| formula | space group | case | experiment | method | remark | result |
|---|---|---|---|---|---|---|
| Sr2LaOsO6 | P21/c | - | - | r²SCAN | - | formation energy ΔE$_{cp}$ relative to the most competing phases 6 meV/atom |
| L12 Pt$_{3}$Ag | Pm-3m | - | volume 14.83 Å³/atom (diffraction) | PBEsol | - | atomic volume 15.3 Å³ per atom |
| OsTeS | P213 | - | - | PBE | - | theoretical density 10.34 g/cc; formation energy ΔE$_{cp}$ relative to the most competing phases 78 meV/atom; E$_{coh}$ 4.76 eV/atom |
| Mg1 P1 | Fm-3m | - | - | PBEsol | - | magnetic moment 0.00 μB/atom |
| K2 O3 Th1 | Immm | - | - | PBE | - | magnetic moment 0.00 μB/atom |
| wurtzite silicon carbide | - | -1.5% isotropic strain within the (10-10) plane | - | GFN1-xTB (tight binding) | - | softest optical mode frequency at q = 0 (negative if unstable) 228.5 cm⁻¹ |
| 3R-molybdenum disulfide | - | freestanding sheet, 1 layer thick | - | rev-vdW-DF2 | - | cleaving energy 0.51 J m⁻² |
| CrMoAs2O6 | P-31c | - | - | r²SCAN+rVV10 | - | atomic volume 13.4 Å³ per atom |
| Fe4 Hf1 Lu1 | F-43m | transition: Curie | - | PBE force theorem | - | Curie–Weiss temperature from the magnetic force theorem 1319 K; magnon bandwidth W (force theorem) 550 meV; magnon stiffness calculated with the force theorem 591 meV Å² |
| 3R-gallium selenide | - | freestanding sheet, number of layers: 2 | - | PET-OMAD-S+D3(BJ) (machine-learned potential) | - | cleaving energy 0.49 J m⁻² |
| Ge2 Ru1 | - | thin (111)-oriented layer, t ≈ 14 Å, outermost Ge atoms replaced with Ir | - | PBE | - | calculated band gap 0.00 eV |
| Ca1 Ga1 Li1 | Pnma | - | - | PBEsol | - | theoretical density 2.94 g/cc; density of states at the Fermi level 0.55 per eV per atom |
| C2 Hf1 Si1 | P-4m2 | - | - | r²SCAN | - | softest optical mode frequency at q = 0 (negative if unstable) 227.4 cm⁻¹ |
| B2 Os2 Pr1 | Fddd | - | - | r²SCAN | 4f levels left out | calculated band gap 0.00 eV |
| Ge1 Pt2 | Fm-3m | - | - | PBE | - | theoretical density 15.08 g/cc; formation energy ΔE$_{cp}$ relative to the most competing phases 33 meV/atom; E$_{coh}$ 5.30 eV/atom; density of states at the Fermi level 0.77 per eV per atom |
| As1 Ca1 Pd1 | P-6m2 | - | - | r²SCAN, from the optical spectrum | - | intraband plasma frequency 5.18 eV |